Formula & Symmetry & System & measured & Theory & Result \\
\hline
3R-WS$_{2}$ & R3m & ε_[11-20] = +1%, uniaxial & unstrained WS2 (R3m): volume 17.74 Å³/atom (diffraction) & r2SCAN+rVV10 & V/N 18 Å³/atom \\
BaSbAsO$_{6}$ & P312 & - & - & DFT-r2SCAN & G-modulus 49.1 GPa; elastic modulus 128 GPa; Poisson ratio 0.30; ρ 5.40 g cm⁻³; hydrostatic bulk modulus 100 GPa; A$_{U}$ 1.3 \\
Sc$_{4}$GaN$_{5}$ & Immm & - & - & DFT-HSE06 & minimum optical phonon frequency ω$_{min}$ at the Γ point (imaginary modes negative) 65.82 cm-1 \\
Sr$_{2}$AuP & P2$_{1}$/m & - & - & r2SCAN+rVV10 & highest phonon frequency ω$_{max}$ 251 cm-1; highest Γ-point LO phonon wavenumber 251 cm-1; average phonon wavenumber 117 cm-1; first-moment Debye temperature 225 K; largest phonon DOS gap 6 cm-1; energy of zero-point lattice vibrations 21.8 meV atom⁻¹ \\
YSeF & P4/nmm & - & - & DFT-r2SCAN & C$_{11}$ 168 GPa; C$_{12}$ 72.1 GPa; C$_{13}$ 70.6 GPa; C$_{33}$ 136 GPa; C$_{44}$ 53.3 GPa; C$_{66}$ 74.5 GPa \\
TlZnCl$_{3}$ & Cc & Te incorporated on the Cl sublattice (site 2 of 3), 1 out of 18 & - & DFT (LDA) & computed widest gap in the density of states around E$_{F}$ 2.371 eV; computed HOMO-LUMO gap 0.450 eV \\
Mn$_{2}$PdAu & I4/mmm & - & - & DFT-r2SCAN & V/N 16 Å³/atom \\
ZrCuAl & Imma & - & - & DFT-r2SCAN & width of the hyperbolic region 0.00 eV; interband ε$_{2}$ averaged over 800–2500 nm 40 \\
Mn$_{6}$RuPt & P4/mmm & - & - & DFT-r2SCAN & B$_{0}$ 127 GPa \\
1T-TiSe$_{2}$ & - & - & - & PBEsol+DMFT & largest local d moment surviving at long times in the paramagnet 0.072 Bohr magnetons; largest instantaneous d-shell magnetic moment 1.468 Bohr magnetons; quasiparticle mass enhancement 1.099 \\
BaZr$_{2}$F$_{10}$ & C2/c & - & - & DFT-r2SCAN & C$_{11}$ 52.3 GPa; C$_{12}$ 26.8 GPa; C$_{13}$ 42.8 GPa; C$_{22}$ 55.9 GPa; C$_{23}$ 28.5 GPa; C$_{33}$ 60.6 GPa \\
CaRuAl$_{4}$ & Pmma & - & - & DFT-r2SCAN & interband ε$_{2}$ averaged over 800–2500 nm 18 \\
Ga2O3 & P63/mmc & - & - & DFT-r2SCAN & average on-site IFC (Ga) 297 N/m; average on-site IFC (O) 248 N/m \\
Na2PdC2 & P-3m1 & - & - & DFT-r2SCAN & √⟨u_c²⟩ of Na at 298 K 0.177 Å; square root of the mean-square displacement (MSD) of Na along an axis normal to c at 298 K 0.150 Å; √⟨u_c²⟩ of Pd at 298 K 0.080 Å; square root of the mean-square displacement (MSD) of Pd along an axis normal to c at 298 K 0.145 Å; √⟨u_c²⟩ of C at 298 K 0.084 Å; square root of the mean-square displacement (MSD) of C along an axis normal to c at 298 K 0.139 Å \\
SbOSe & C2 & at 600 K & - & r2SCAN+rVV10 & frequency below which phonons contribute 50% of κ$_{L}$ in 100 nm grains 44 cm-1; frequency below which phonons contribute 90% of κ$_{L}$ in 100 nm grains 231 cm-1 \\
Ti$_{6}$ZnAs$_{2}$(10-10) surface & P-62m & 17.8 Å thick film & - & HSE12s & workfunction 3.7 eV \\